Calculated properties

According to HSE06 + spin-orbit coupling, conduction-band electrons in In₂AlAs₃ in I-4m2 has a highest power factor over relaxation time (with a coefficient of at least 100 microvolt per K, 900 K) of 5.1 ×10¹⁰ W/(m K² s). At the r2SCAN level, Zr₄CoP(001) in P4/mcc (terminated by 4 Zr over CoP) shows a work function of 3.71 eV. Experiment gives HfO2 (P21/c) a smallest direct gap of 5.61 eV (monoclinic, powder, 300 K, diffuse reflectance). At the G0W0 from HSE06 level, monoclinic HfO₂ in P2₁/c (r2SCAN-optimized structure) shows a calculated least direct gap of 6.67 eV. At the HSE06 level, CdPtF₆ in P-31c shows a calculated least direct gap of 4.44 eV, a calculated band gap with spin-orbit coupling of 4.20 eV and a calculated least direct gap with spin-orbit coupling of 4.28 eV. At the derived from G0W0 from HSE06 level, ordered ZnSe₀.₅S₀.₅ in R3m shows a widening of HSE06's gap by G0W0 of 0.67 eV. According to optB88-vdW, Ni3Sn4 in C2/m has an elastic constant C33 of 155 GPa, an elastic constant C44 of 57.4 GPa and an elastic constant C66 of 45.0 GPa. At the r2SCAN level, EuOsRhB2 in F222 shows a resistivity times mean free path along worst axis of 32.7 ×10⁻¹⁶ Ω m² and a spin polarisation of current of -49 %. According to HSEsol, Mg₁₂Zn₁₁SiSe₂₄ in Pm has a calculated band gap of 1.32 eV. At the r2SCAN+rVV10 level, La₂SnI₈ in C2/m shows an energy above hull of 25 meV/atom, a cohesive energy of 3.55 eV/atom, a density of 5.22 g/cm³ and a formation energy with spin-orbit coupling of -1.389 eV/atom. Measurements on CoV2O6 (C2/m) find an ordered moment of 4.77 μB (for Co, 4 K, neutron powder diffraction). At the r2SCAN+U level, CoV₂O₆ in P2₁/c shows a largest spin moment within a sphere of 2.56 μB and a best other order less best altermagnet of -3.6 meV per magnetic atom. According to r2SCAN, CdCrPuO6 in P-31c has a net moment of 0.44 μB per atom. According to r2SCAN, FeGa₃ in P4₂/mnm has an electron density of states mass of 1.9 m_e, an effective density of conduction states at 300 K of 6.4e+19 per cm³, a distance to the next conduction band of 0.00 eV, a hole mass of 1.6 m_e, a hole density of states mass of 4.2 m_e and an effective density of valence states at 300 K of 2.2e+20 per cm³. According to r2SCAN+U, NiMn₂Fe₃(PO₄)₆ in P1 has a bulk modulus of 115 GPa. At the HSE06 + spin-orbit coupling level, the interface of In₀.₃₇₅Al₀.₅₆₂₅Ga₀.₀₆₂₅As with In₀.₉₃₇₅Ga₀.₀₆₂₅As₀.₃₇₅P₀.₆₂₅, pseudomorphic on InP(001) shows an electron barrier from the first layer into the second of -0.478 eV, a hole barrier from the first layer into the second of -0.031 eV, a calculated first layer's gap of 1.480 eV and a calculated second layer's gap of 0.971 eV. According to r2SCAN+rVV10 with HSE06 band edges, a Ge vacancy in GeP₂ in Pbam (4h site at (0.2, 0.77, 0.5)) (remark: further charges may be stable) has a unpaired electrons (charge 0) of 0.00 and a unpaired electrons (charge -1) of 1. According to r2SCAN, BaAg₂O₃ in Pmmn (remark: has imaginary modes; may be too low, without LO-TO splitting) has a highest phonon frequency of 535 cm-1. According to HSE06 + spin-orbit coupling, conduction-band electrons in potassium dawsonite (KAl(CO₃)(OH)₂) has a highest power factor over relaxation time (with a coefficient of at least 100 microvolt per K, 300 K) of 3.1 ×10¹⁰ W/(m K² s) and a highest power factor over relaxation time (with a coefficient of at least 100 microvolt per K, 600 K) of 9.6 ×10¹⁰ W/(m K² s). At the rVV10 level, Fe3SnTe2 in P63/mmc shows a density of states within about 0.4 eV of the Fermi level of 0.760 states/eV per atom, a spin polarisation near the Fermi level of -18.89 %, a shear modulus (Hill average) of 21.41 GPa, a Young's modulus (Hill average) of 56.17 GPa, an elastic constant C11 of 131.1 GPa and an elastic constant C12 of 85.03 GPa. At the r2SCAN level, LuZnPO in R-3m (300 K) shows a lattice thermal conductivity within one 100 nm grain (a) of 4.8 W/(m K), a lattice thermal conductivity within one 100 nm grain (b) of 4.8 W/(m K) and a lattice thermal conductivity within one 100 nm grain (c) of 2.2 W/(m K). At the r2SCAN+U level, LiMn₂F₆ in C2 shows an electron mass (at 19° from [10−1]) of 5.5 m_e, an electron mass (along b) of 9.2 m_e and an electron mass (at 6° from [101]) of 49 m_e. According to r2SCAN, La₃Mg₃PdIn₂ in P-62m has a resistivity times mean free path along worst axis of 26.1 ×10⁻¹⁶ Ω m². According to r2SCAN, ScFe₄Si₂ in Pnnm has a density of 5.84 g/cm³, an energy above competing phases of 21 meV/atom, a cohesive energy of 4.96 eV/atom and a states at Fermi level of 0.49 per eV per atom. At the HSE06 + spin-orbit coupling level, conduction-band electrons in BiNbO₄ in C2/c shows a highest power factor over relaxation time (300 K) of 15 ×10¹⁰ W/(m K² s), a highest power factor over relaxation time (600 K) of 33 ×10¹⁰ W/(m K² s) and a highest power factor over relaxation time (900 K) of 44 ×10¹⁰ W/(m K² s). At the PBEsol level, TiB₃N₄ in Pm (remark: without LO-TO splitting) shows a top optical phonon of 1238 cm⁻¹.